Computed values

Formula; Symmetry; Method; Remark; Result; measured
hexagonal Ir3Zr5; P6_3/mcm, No. 193; DFT (r2SCAN); -; average volume per atom 19.3 Å³ per atom; Ir3Zr5 (P6122): volume 20.09 Å³/atom (diffraction)
SrRhGa; P4/nmm; hybrid DFT (HSE06); -; "elastic stiffness coefficient c33 31.25 GPa; elastic stiffness coefficient c44 23.98 GPa; Voigt-Reuss-Hill Poisson ratio ν_VRH 0.193; longitudinal wave speed cL in a polycrystal 3.582 km s⁻¹; polycrystalline transverse sound velocity 2.210 km s⁻¹; ΘD (elastic) 250.5 K"; -
Ir (111)/Sr-terminated SrSnO3 (010); -; r2SCAN+rVV10; this method failed a lab check: a work of adhesion's change between two substrates; "interfacial work of separation 0.93 J m-2; effective work of adhesion min(W_sep, 2γ_metal) 0.93 J m-2; contact angle θ 133 degrees"; -
CoRuS4; P21/c; DFT (r2SCAN); -; "elastic tensor component C11 334 GPa; elastic tensor component C12 45.0 GPa; elastic tensor component C13 45.3 GPa; elastic tensor component C22 310 GPa; elastic tensor component C23 72.4 GPa; elastic tensor component C33 301 GPa"; -